DFT results

hybrid DFT (HSE06) predicts that tetragonal Nb₃VNi₄ (I4mm, tetragonal) has a calculated energy band gap of 0.00 eV.
hybrid DFT (HSE06) gives the (112̄0) face of rhombohedral Sr₃IrO₆ (R3̄, rhombohedral) (SrO (out of SrO₂) termination above SrO₂, 2 O, 2 Ir, 2 O, SrO₂, SrO₂ and 2 Sr, from the bulk band edges) a surface EA of 3.04 eV.
DFT (r2SCAN) gives cubic LaReCdH₆ (F4̄3m, cubic) a volume of 10.6 Å3/atom.
hybrid DFT (HSE06) gives rhombohedral Cs₄BeP₂ (R3̄m, rhombohedral) an a-axis lattice constant of 6.110 angstrom, a c-axis lattice parameter of 26.57 angstrom, a theoretical density of 3.494 g/cm^3, a mean nearest-neighbour distance of 2.917 angstrom and a mean nearest-neighbour distance of P of 1.991 angstrom.
r²SCAN with spin–orbit coupling gives monoclinic Na₂W₄O₁₃ (C2/m, monoclinic) an intrinsic conductivity per unit relaxation time (σ/τ) at T = 900 K of 0.00051 ×10¹⁸ per Ω m s.
SCAN predicts that orthorhombic NiAl₃ (Pmmm, orthorhombic) (+1.6% (001) biaxial strain) (remark: doubtful) has a strain-induced change in total energy of 2.326 meV per atom.
r²SCAN+rVV10 predicts that RbPuTe4 (P4/nbm) has an unsigned on-site spin magnetic moment (Pu, w/ SOC) of 4.81 μ_B.
DFT (r2SCAN) gives L11 CoPt (R-3m) a site-resolved magnetic moment (Co) of 2.09 μ_B and a site-resolved magnetic moment (Pt) of 0.31 μ_B. Experiment gives CoPt (P4/mmm) an ordered moment of 1.7 μB (for Co, on a powder) and an ordered moment of 0.3 μB (for Pt).